Simulation summary

* β-silicon nitride in P6_3/m, #176, +1% uniaxial strain along [0001]: r2SCAN (remark: without LO-TO splitting) ω_max(Γ) 1060 1/cm [experimental value: unstrained Si3N4 (P63/m): highest zone-centre phonon 1047 cm⁻¹ (Raman)]
* Ba0.1Ca0.9WO4 in I4_1/a, #88, configurationally random alloy: HSE06 computed band gap in the presence of spin-orbit coupling 5.71 eV, computed bandgap bowing coefficient b 0.30 eV
* In2Mg2S5 in P-3m1, #164: r2SCAN+rVV10 m_n* parallel to the (001) plane 0.22 m_e, electron mass parallel to the c-axis 0.28 m_e
* Ca4Pd in I4_1/amd, #141: r2SCAN imaginary part of the interband dielectric function at 0.5 eV 71, imaginary part of the interband dielectric function at 0.75 eV 56, imaginary part of the interband dielectric function at 1 eV 28, imaginary part of the interband dielectric function at 1.25 eV 16, imaginary part of the interband dielectric function at 1.5 eV 9.7, imaginary part of the interband dielectric function at 2 eV 4.3
* AgCaCuGe2 in I-4m2, #119: r2SCAN atomic volume 18.9 Å³/atom
* ErHO12P4 in P2_1/c, #14: r2SCAN atomic volume 12.6 Å³/atom [experimental value: volume 12.63 Å³/atom (diffraction)]
* α-Al2O3 in R-3c: r2SCAN + SOC spin splitting ΔE_VB 0.00 meV, valence-band spin-splitting constant 0.00 eV Å, conduction-band spin splitting Δ_c 0.00 meV, k-linear conduction-band spin-splitting coefficient 0.00 eV Å
* B4Mo3V3 in Amm2, #38: r2SCAN atomic volume 10.5 Å³/atom
* Y2AlTeSeBr3Cl2 in C2: HSE06 computed energy gap 3.65 eV
* AuH2Li in R-3m, #166, -2% uniaxial strain along [11-20]: HSE06 computed direct band gap 1.156 eV, strain energy 0.652 meV per atom, tension-positive uniaxial stress -0.991 GPa
* IrNiSnZr in R3m, #160, -2.4% uniaxial strain along [11-20]: PBEsol+DMFT long-time d-shell moment in the paramagnet (maximum over sites) 0.154 Bohr magnetons, maximum instantaneous local moment of a d shell 0.971 Bohr magnetons, quasiparticle mass enhancement 1.276
* ordered Hf0.5Zr0.5O2 in Pc, #7, (Sr_Hf–W_Hf) defect complex, an ordered alloy: HSE06 (remark: the host may rearrange around Sr_Hf–W_Hf(+2)) pairing energy (Sr_Hf (q = 0) + W_Hf (q = +2) → (Sr_Hf-W_Hf) (q = +2), > 0 is attractive) 0.47 eV
* manganese hexafluorozirconate in R-3, #148, at 300 K: r2SCAN+U 50% thermal conductivity accumulation frequency at 100 nm grain size 69 1/cm, 90% thermal conductivity accumulation frequency at 100 nm grain size 256 1/cm
* Cu2InSr2 in Immm, #71: PBEsol longitudinal sound velocity v_l (polycrystalline) 3.556 km/s, polycrystalline transverse sound velocity 1.926 km/s, θ_D^el 220.2 K
* ordered Mo0.75W0.25O3 in Cm, #8, +2.4% biaxial strain in the (001) plane: PBEsol frequency of the lowest Γ-point optical mode (negative values denote imaginary frequencies) 50.98 1/cm, orientationally averaged electronic relative permittivity ε_r,∞ 5.696, mean long-wavelength refractive index 2.387
* Ir4MgSb3Sr2 in P-4m2, #115: r2SCAN absorptive part ε_2 of the interband dielectric function averaged from 800 to 2500 nm 29